Reported measurements

compound, source, unit-cell volume [Å³]
"Hg2GeO4 (Fddd, 56 atoms per cell, diffraction)", measured, 803.6
"NaLiFePO4F (Pnma, 72 atoms per cell, 300 K, diffraction)", measured, 799.9
"MnS (cubic, F-43m, F-43m, Z = 4)", measured, 177
"YCrO3 (Pnma, Z = 4, powder XRD structure refinement)", measured, 217.9
"H5C5N3O2 (P21/m, 30 atoms per cell, 150 K, diffraction)", measured, 290.6
"NiCr2O4 (spinel, Fd-3m, Z = 8)", measured, 572.8
"ZrAl2 (C14, P63/mmc, 12 atoms per cell)", measured, 210.7
"C5H5ON5 (P212121, 64 atoms per cell, 295 K, diffraction)", measured, 631.9
"Gd (hcp, P63/mmc, 2 atoms per cell, 298 K)", measured, 65.96
"NdScO3 (Pnma, Z = 4, diffraction)", measured, 258.1
"HgC6N5H5S2 (C2/c, 152 atoms per cell, 298 K, diffraction)", measured, 2158
"Nb3Sn (beta-W type, Pm-3n, 8 atoms per cell, polycrystal, X-ray diffraction)", measured, 148
"Cu9Al4 (D8_3, P-43m, Z = 4)", measured, 660
"C9H7N2 (P-1, Z = 2, 100 K, diffraction)", measured, 357.9
"TaSi2 (C40, P6422, 9 atoms per cell, single crystal, single-crystal X-ray diffraction)", measured, 130.2
"KZnSb (P63/mmc, Z = 2, diffraction)", measured, 187.4
"BaRh2 (C15, Fd-3m, Z = 8)", measured, 484.1
"C3H7ON9 (P21/c, Z = 4, 298 K, diffraction)", measured, 793.4
"CaB6 (CaB6 type, Pm-3m, Z = 1)", measured, 71.16
"CHO (Pc, 24 atoms per cell, 180 K, diffraction)", measured, 232.1
"YBi2BrO4 (P4/mmm, 8 atoms per cell, diffraction)", measured, 136.8
"Li3Tl (Fe3Al type (D0_3), Fm-3m, 16 atoms per cell)", measured, 296.9
"C6H9N4O (P-1, 40 atoms per cell, 123 K, diffraction)", measured, 377.7
"H3C5SBrN2 (P21/c, Z = 4, 100 K, diffraction)", measured, 626.4
"TiH2 (face-centered cubic, Fm-3m, 12 atoms per cell, hydrogen-rich phase, composition presumed TiH2)", measured, 88.72
"Mn3O4 (hausmannite, I41/amd, Z = 4)", measured, 313.9
"LaScO3 (Pnma, 20 atoms per cell, diffraction)", measured, 266.3
"Sr2Cu2O5 (Pbam, 18 atoms per cell, powder X-ray diffraction)", measured, 219.3
"TiS2 (CdI2 type, P-3m1, Z = 1)", measured, 56.96
"LaZnPO (P4/nmm, Z = 2)", measured, 145.4
"P2W3O13 (Pnma, 72 atoms per cell, diffraction)", measured, 991.5
"ErPt3 (Pm-3m, 4 atoms per cell, diffraction)", measured, 66.53